Simulation summary

monoclinic Sn<sub>2</sub>Cu<sub>2</sub>La (P2<sub>1</sub>/m) / DFT (r2SCAN) / energy above hull: 0.0 meV/atom / cohesive energy: 4.15 eV/atom / states at Fermi level: 0.36 per eV per atom / unenhanced Sommerfeld coefficient: 4.25 mJ/(mol K²) / density: 7.79 g/cm³ / formation energy with spin-orbit coupling: -0.502 eV/atom
BaZnBi2 (I4/mmm) / r²SCAN+rVV10 / energy above hull: 1 meV/atom / cohesive energy: 2.87 eV/atom / states at Fermi level: 0.14 per eV per atom / unenhanced Sommerfeld coefficient: 1.32 mJ/(mol K²) / density: 8.16 g/cm³ / formation energy with spin-orbit coupling: -0.618 eV/atom; vs measured: Sommerfeld coefficient 0.48 mJ/(mol K²) (at a low temperature, from the heat capacity, on a single crystal), density 7.98 g/cm³ (SrZnBi2 type, single crystal, X-ray density, X-ray diffraction)
orthorhombic In<sub>2</sub>YLa (Pmmm) / DFT (r2SCAN) / energy above hull: 11 meV/atom / cohesive energy: 3.85 eV/atom / states at Fermi level: 0.54 per eV per atom / unenhanced Sommerfeld coefficient: 5.12 mJ/(mol K²) / density: 6.65 g/cm³
defect chalcopyrite HgIn2Te4 (I-4) / a learned potential, harmonic, at constant volume, on a structure that the potential relaxed and DFT didn't / harmonic heat capacity at 298 K by a learned potential: 170.1 J/(mol K)
MgTiPt4Zn2 (P4/mmm) / DFT (r2SCAN) / energy above hull: 32 meV/atom / cohesive energy: 4.82 eV/atom / states at Fermi level: 0.34 per eV per atom / unenhanced Sommerfeld coefficient: 6.40 mJ/(mol K²) / density: 13.76 g/cm³ / formation energy with spin-orbit coupling: -0.781 eV/atom
tetragonal PdPt<sub>7</sub>Ge<sub>2</sub>Bi<sub>2</sub> (I4/mmm) / DFT (r2SCAN) / energy above hull: 77 meV/atom / cohesive energy: 4.93 eV/atom / states at Fermi level: 0.50 per eV per atom / unenhanced Sommerfeld coefficient: 14.2 mJ/(mol K²) / density: 14.41 g/cm³ / formation energy with spin-orbit coupling: -0.198 eV/atom
B19 VPt (Pmma) / PBEsol+DMFT / electronic heat capacity coefficient γ: 6.238 mJ/(mol K²)
perovskite GaLuO<sub>3</sub> / DFT (r2SCAN) / vibrational entropy (50 K): 7.0 J/(mol K) / vibrational entropy (100 K): 25.0 J/(mol K) / vibrational entropy (200 K): 65.0 J/(mol K) / vibrational entropy (298 K): 100.0 J/(mol K) / vibrational entropy (600 K): 176.0 J/(mol K) / vibrational entropy (1000 K): 237.0 J/(mol K)
Al2B4N5Sb (R3) / DFT (PBEsol) / lowest optical phonon at the zone centre (negative if imaginary): 182.2 cm⁻¹ / mean electronic relative permittivity: 6.648 / mean linear thermal expansion coefficient at 300 K: 4.458 10⁻⁶/K / mean Grüneisen parameter at 300 K: 0.903 / heat capacity at constant pressure at 300 K: 172.8 J/(mol K) / entropy at 298.15 K: 122.4 J/(mol K)
tetragonal Fe<sub>2</sub>YGe<sub>2</sub> (I4/mmm), under biaxial strain of +2.25% in the (001) plane, other dimensions fixed / PBEsol+DMFT / electronic heat capacity coefficient γ: 19.770 mJ/(mol K²); vs measured: unstrained Fe2YGe2 (I4/mmm): Sommerfeld coefficient 100 mJ/(mol K²) (roughly)
orthorhombic W<sub>2</sub>TaB (Cmcm) / r²SCAN, harmonic, at constant volume / harmonic heat capacity at 298 K by r2SCAN: 84.0 J/(mol K)
orthorhombic TaZr<sub>2</sub>Mg (Pmmm) / DFT (r2SCAN) / energy above hull: 111 meV/atom / cohesive energy: 5.16 eV/atom / states at Fermi level: 1.17 per eV per atom / unenhanced Sommerfeld coefficient: 11.00 mJ/(mol K²) / density: 7.50 g/cm³ / formation energy with spin-orbit coupling: 0.097 eV/atom
tetragonal InPd<sub>2</sub>BaSb (P4/nmm) / DFT (r2SCAN) / energy above hull: 49 meV/atom / cohesive energy: 3.84 eV/atom / states at Fermi level: 0.73 per eV per atom / unenhanced Sommerfeld coefficient: 8.60 mJ/(mol K²) / density: 7.95 g/cm³ / formation energy with spin-orbit coupling: -0.802 eV/atom
tetragonal CoTa<sub>2</sub> (I4/mcm), +1% equibiaxial strain in (110) / PBEsol+DMFT / electronic heat capacity coefficient γ: 6.264 mJ/(mol K²)
BaCaGa4 (Imm2) / DFT (r2SCAN) / energy above hull: 56 meV/atom / cohesive energy: 3.11 eV/atom / states at Fermi level: 0.16 per eV per atom / unenhanced Sommerfeld coefficient: 2.28 mJ/(mol K²) / density: 5.34 g/cm³
monoclinic Pt<sub>2</sub>Ni<sub>2</sub>TiHf<sub>2</sub>As<sub>4</sub> (Pm) / DFT (r2SCAN) / energy above hull: 72 meV/atom / cohesive energy: 5.32 eV/atom / states at Fermi level: 0.25 per eV per atom / unenhanced Sommerfeld coefficient: 6.5 mJ/(mol K²) / density: 11.1 g/cm³ / formation energy with spin-orbit coupling: -0.804 eV/atom
monoclinic Cu<sub>8</sub>K<sub>4</sub>Te<sub>11</sub> (C2/m) / r²SCAN+rVV10 / energy above hull: 2 meV/atom / cohesive energy: 3.22 eV/atom / states at Fermi level: 0.10 per eV per atom / unenhanced Sommerfeld coefficient: 5.3 mJ/(mol K²) / density: 5.61 g/cm³ / formation energy with spin-orbit coupling: -0.421 eV/atom
SnS2 (Fd-3m) / DFT (r2SCAN) / volume at 300 K: 23.94 Å³/atom / density at 300 K: 4.23 g/cm³ / static bulk modulus: 45 GPa / bulk modulus at 0 K: 44 GPa / bulk modulus at 300 K: 44 GPa / heat capacity at constant pressure at 300 K: 68.4 J/(mol K); vs measured: SnS2 (P-3m1): bulk modulus 27.9 GPa, heat capacity 70.1 J/(mol K) (298.15 K); SnS2 (α): density 4.5 g/cm³
monoclinic Zn<sub>4</sub>Au<sub>2</sub>Ba<sub>3</sub> (C2/m) / DFT (r2SCAN) / energy above hull: 31 meV/atom / cohesive energy: 2.55 eV/atom / states at Fermi level: 0.60 per eV per atom / unenhanced Sommerfeld coefficient: 12.69 mJ/(mol K²) / density: 7.04 g/cm³ / formation energy with spin-orbit coupling: -0.466 eV/atom
tetragonal WNb<sub>9</sub>O<sub>25</sub> (P4/n) / r²SCAN+U / energy above hull: 0.0 meV/atom / states at Fermi level: 0.14 per eV per atom / unenhanced Sommerfeld coefficient: 11.9 mJ/(mol K²) / density: 4.88 g/cm³ / states at Fermi level with spin-orbit coupling: 0.14 per eV per atom
monoclinic Ni<sub>7</sub>Ge<sub>3</sub> (C2/m) / DFT (r2SCAN) / energy above hull: 38 meV/atom / cohesive energy: 4.64 eV/atom / states at Fermi level: 0.49 per eV per atom / unenhanced Sommerfeld coefficient: 11.6 mJ/(mol K²) / density: 9.21 g/cm³
orthorhombic SnY<sub>2</sub> (Pnma) / DFT (r2SCAN) / energy above hull: 70 meV/atom / cohesive energy: 4.53 eV/atom / states at Fermi level: 0.48 per eV per atom / unenhanced Sommerfeld coefficient: 3.39 mJ/(mol K²) / density: 5.80 g/cm³ / formation energy with spin-orbit coupling: -0.702 eV/atom
zinc-blende ZnO / r²SCAN, harmonic / ratio of the lowest phonon gap's upper edge to its lower (1 if there is no gap) by r2SCAN: 1.47 / zero-point energy by r2SCAN: 59.3 meV per atom / vibrational entropy at 298 K by r2SCAN: 44.2 J/(mol K); vs measured: ZnO (zincite, P63mc): standard entropy 43.9 J/(mol K) (298 K)
glassy aluminum hafnium magnesium oxide (Al<sub>0.39</sub>Hf<sub>0.37</sub>Mg<sub>0.24</sub>O<sub>1.565</sub>) / r²SCAN+rVV10 (remark: a learned potential made the glass) / vibrational entropy at 300 K: 2.01 k_B per atom / zero-point energy: 77.4 meV/atom